crystal & symmetry & theory & result & measured \\
\hline
C2H4O2 & Pna21 & r2SCAN+rVV10 & pressure derivative of the band gap -71.0 meV/GPa; computed volume deformation potential of the band gap aV 0.87 eV; computed direct band gap deformation potential ∂Eg,dir/∂ln V 0.87 eV; bulk modulus of elasticity 12.2 GPa & - \\
Ba3NiON2 & P4/mmm & r²SCAN & pressure derivative of the band gap -21.2 meV/GPa; computed volume deformation potential of the band gap aV 1.42 eV; computed direct band gap deformation potential ∂Eg,dir/∂ln V 1.34 eV; volume dependence of the magnetic moment, ∂ln m/∂ln V 0.27; bulk modulus of elasticity 67.1 GPa & - \\
tetragonal In2TeS4 & No. 87 & r2SCAN+rVV10 & pressure derivative of the band gap 18.4 meV/GPa; computed volume deformation potential of the band gap aV -0.47 eV; computed direct band gap deformation potential ∂Eg,dir/∂ln V -2.29 eV; bulk modulus of elasticity 25.4 GPa & - \\
Sc2GaF9 & P-3m1 & r²SCAN & pressure derivative of the band gap 62.2 meV/GPa; computed volume deformation potential of the band gap aV -6.65 eV; computed direct band gap deformation potential ∂Eg,dir/∂ln V -6.70 eV; bulk modulus of elasticity 107 GPa & - \\
C8H8N18O8 & P-1 & r2SCAN+rVV10 & pressure derivative of the band gap -60.0 meV/GPa; computed volume deformation potential of the band gap aV 1.05 eV; computed direct band gap deformation potential ∂Eg,dir/∂ln V 0.90 eV; bulk modulus of elasticity 17.5 GPa & - \\
monoclinic Hf2Se3S3 & No. 6 & r2SCAN+rVV10 & pressure derivative of the band gap -131 meV/GPa; computed volume deformation potential of the band gap aV 4.53 eV; computed direct band gap deformation potential ∂Eg,dir/∂ln V 1.31 eV; bulk modulus of elasticity 34.5 GPa & - \\
PdF2-type cobalt difluoride & - & r2SCAN+U & pressure derivative of the band gap -5.2 meV/GPa; computed volume deformation potential of the band gap aV 0.67 eV; computed direct band gap deformation potential ∂Eg,dir/∂ln V 0.67 eV; volume dependence of the magnetic moment, ∂ln m/∂ln V 0.05; bulk modulus of elasticity 128 GPa & CoF2 (P42/mnm): bulk modulus = 104 GPa (at room temperature, by x-ray diffraction under pressure) \\
triclinic CrV5P6O24 & No. 1 & r2SCAN+U & pressure derivative of the band gap 10.6 meV/GPa; computed volume deformation potential of the band gap aV -1.69 eV; computed direct band gap deformation potential ∂Eg,dir/∂ln V -1.75 eV; volume dependence of the magnetic moment, ∂ln m/∂ln V 0.26; bulk modulus of elasticity 160 GPa & - \\
orthorhombic potassium pentafluorobismuthate(III) & No. 62 & r²SCAN & pressure derivative of the band gap -53.2 meV/GPa; computed volume deformation potential of the band gap aV 1.51 eV; computed direct band gap deformation potential ∂Eg,dir/∂ln V 1.51 eV; bulk modulus of elasticity 28.4 GPa & - \\
monoclinic Mg2Ba2As2O & No. 12 & r²SCAN & pressure derivative of the band gap -14.7 meV/GPa; computed volume deformation potential of the band gap aV 0.75 eV; computed direct band gap deformation potential ∂Eg,dir/∂ln V -0.02 eV; bulk modulus of elasticity 50.9 GPa & - \\
orthorhombic ZnLuCsS3 & No. 63 & r2SCAN+rVV10 & pressure derivative of the band gap -59.7 meV/GPa; computed volume deformation potential of the band gap aV 2.04 eV; computed direct band gap deformation potential ∂Eg,dir/∂ln V 1.61 eV; bulk modulus of elasticity 34.2 GPa & - \\
tetragonal AlGaMgTe4 & No. 82 & r2SCAN+rVV10 & pressure derivative of the band gap -84.4 meV/GPa; computed volume deformation potential of the band gap aV 2.69 eV; computed direct band gap deformation potential ∂Eg,dir/∂ln V -2.18 eV; bulk modulus of elasticity 31.9 GPa & - \\